r2SCAN+U+rVV10 run on VClF₂ in C2/m finished: formation energy per atom = -2.59 eV/atom
r2SCAN+D4 run on Ag₂Al in Cm finished: calculated energy band gap = 0.00 eV
DFT (r2SCAN) run on wurtzite GaN, Li substituting for Ga adjacent to P substituting for N (Li_Ga–P_N) (remark: Li_Ga–P_N can rearrange into a lower defect) finished: metastable (0/1+) charge transition level above the VBM = 0.49 eV, metastable (1-/0) charge transition level above the VBM = 0.60 eV
DFT (r2SCAN) run on 2H-MoS₂ in P6₃/mmc, F substituting for S adjacent to Se substituting for S (F_S–Se_S) (remark: F_S–Se_S(-1) has its parts in two layers) finished: binding energy of the complex (> 0 is attractive) for (F_S–Se_S) (q = -1) formed from F_S (q = -1) + Se_S (q = 0) = 0.04 eV
DFT (r2SCAN) run on BaCN₂ in P3₁21 finished: atomic volume = 16.6 Å^3/atom
vdW-DF2 run on C8H7NO2 in P21 (remark: doubtful) finished: mh* (harmonic average over directions) = 2.422 m0
DFT (r2SCAN) run on Ta₃IrAl₂ in P6/mmm finished: atomic volume = 16.4 Å^3/atom
DFT (r2SCAN) run on BiNbO₄ in P1̄, +0.5% biaxial strain in the (010) plane finished: atomic volume = 13.8 Å^3/atom [experimental value: unstrained BiNbO4 (P-1): volume 13.55 Å³/atom (diffraction)]
DFT (r2SCAN) run on Na₃PaSn₂S₆ in C2/m finished: Na RMS displacement per axis at 0 K = 0.077 Å, Pa RMS displacement per axis at 0 K = 0.031 Å, Sn RMS displacement per axis at 0 K = 0.048 Å, S RMS displacement per axis at 0 K = 0.058 Å
hybrid DFT (HSE06) run on Sc₄Ir₂Pt in R3̄m finished: near-Fermi-level density of states (DOS, window half-width ≈ 0.4 eV) = 0.432 states/eV per atom
DFT (r2SCAN) run on La4YbSi3O13 in P63, (0001) surface (remark: may be polar) finished: γ_surf = 1.26 J/m^2
DFT (r2SCAN) run on YSc₂Rh in Immm finished: volume-normalized absorption cross section of a small nanosphere in water (400–700 nm) = 21 μm²/μm³, volume-normalized absorption cross section of a small nanosphere in water (700–1350 nm) = 6.7 μm²/μm³
DFT (r2SCAN) run on AlGaSb₂(001) covered by Ti₅Si₃ finished: interfacial energy γ = 0.99 J/m^2
DFT (r2SCAN) run on Li3ScNp2Se6 in C2/m finished: local magnetic moment on Sc = 0.05 μ_B, local magnetic moment on Np = 3.71 μ_B
r2SCAN+SOC run on Zr₄HfAlN₆ in C2/m, -1% biaxial strain in the (001) plane finished: near-Fermi-level density of states (DOS, window half-width ≈ 0.4 eV) = 0.255 states/eV per atom
AM05 run on AlLa₂ in C2/c (remark: doubtful: it includes the strain energy of another functional's geometry) finished: formation energy per atom = -0.20 eV/atom
r2SCAN+rVV10 run on Cs₃Bi₃PaSe₈ in R3̄m finished: absolute value of the spin moment μS at the Pa site (SOC included) = 0.81 μ_B
r2SCAN+rVV10 run on Cu2GeSiTe4 in Fmm2 finished: interband imaginary permittivity ε″ at 0.5 eV = 0.33, interband imaginary permittivity ε″ at 0.75 eV = 3.1, interband imaginary permittivity ε″ at 1 eV = 12, interband imaginary permittivity ε″ at 1.25 eV = 20, interband imaginary permittivity ε″ at 1.5 eV = 9.7, interband imaginary permittivity ε″ at 2 eV = 7.0
DFT (r2SCAN) run on Mg2Cd3SeTe4 in R3m, +1.6% biaxial strain in the (10-10) plane finished: lowest zone-center optical phonon frequency (negative if imaginary) = 22.41 cm⁻¹
r2SCAN+rVV10 run on film of cubic Ir₂P(100) on orthorhombic Ba₃P₄(010) finished: shortest film–substrate distance = 2.27 Å, interface dipole potential = 2.32 eV
rSCAN run on Zr₂C in P3̄m1 finished: formation energy per atom = -0.75 eV/atom
r2SCAN+rVV10 run on CsCuRhBr₆ in C2 finished: minimum copper–bromine bond distance d_min = 2.43 Å, minimum rhodium–bromine bond distance d_min = 2.47 Å, minimum cesium–bromine bond distance d_min = 3.54 Å
r2SCAN+rVV10 run on YPo in Fm3̄m finished: interband imaginary permittivity ε″ at 3 eV = 4.5, interband imaginary permittivity ε″ at 5 eV = 11
DFT (r2SCAN) run on Th₃NpN₆ in R3̄ finished: absolute value of the spin moment μS at the Np site (SOC included) = 1.06 μ_B
HSE06 with spin–orbit coupling run on CdCN₃H₆Br₃ in C2/c, n-type conduction finished: thermoelectric power (TEP) at room temperature with doping of 1e+18 per cubic centimetre = -394 μV K⁻¹, thermoelectric power (TEP) at room temperature with doping of 1e+19 per cubic centimetre = -204 μV K⁻¹, thermoelectric power (TEP) at room temperature with doping of 1e+20 per cubic centimetre = -64 μV K⁻¹
r2SCAN+rVV10 run on CsAg2Br2F in P21/m finished: CBM effective mass = 0.35 m0
r2SCAN+rVV10 run on film of trigonal CaMg₂N₂(0001) on hexagonal BN(0001) finished: ideal work of separation = 0.325 J/m^2, shortest film–substrate distance = 2.99 Å, interface dipole potential = 0.706 eV
DFT (r2SCAN) run on YbHfCo₄ in F4̄3m finished: net magnetization = 0.74 μ_B/atom
DFT (r2SCAN) run on Sc₂CoNiGa₁₀ in P4/mmm finished: avg. Im ε_inter for λ from 800 to 2500 nm = 29
r2SCAN with HSE06 band edges run on SiGe(110) covered by Mo₂S₃ (remark: this method failed its lab check) finished: ΦBn = 0.58 eV, ΦBp = 0.46 eV
r2SCAN+rVV10 run on CsTl₂Bi in Pmmn finished: D(EF) = 0.070 per eV per atom
HSE06 with spin–orbit coupling run on Y7ScO12 in C2/c, holes (remark: The holes are so heavy that they may hop rather than move in bands, which the calculation assumes) finished: thermoelectric power (TEP) at room temperature with doping of 1e+18 per cubic centimetre = 761 μV K⁻¹, thermoelectric power (TEP) at room temperature with doping of 1e+19 per cubic centimetre = 563 μV K⁻¹, thermoelectric power (TEP) at room temperature with doping of 1e+20 per cubic centimetre = 364 μV K⁻¹, thermoelectric power (TEP) at room temperature with doping of 1e+21 per cubic centimetre = 167 μV K⁻¹